Calculated properties

rock-salt rubidium chloride (RbCl) was studied in PET-OMAD-S (machine-learned potential), where its mean linear thermal expansion coefficient at 300 K equals 37.38 10⁻⁶/K, its mean Grüneisen parameter at 300 K equals 1.563, its heat capacity at constant pressure at 300 K equals 51.60 J/(mol K) and its entropy at 298.15 K equals 95.86 J/(mol K). As measured, it has a linear thermal expansion coefficient of 36 10⁻⁶/K (293 K), a Grüneisen parameter of 1.629 (rock salt, 298 K), a heat capacity of 52.41 J/(mol K) (298 K) and a standard entropy of 95.9 J/(mol K) (298.15 K, evaluated compilation).